Table 9. Ionization potential of some elements
Element	IE (eV)
vanadium (V)	6.75
chromium (Cr)	6.77
manganese (Mn)	7.43
iron (Fe)	7.90
cobalt (Co)	7.88
nickel (Ni)	7.64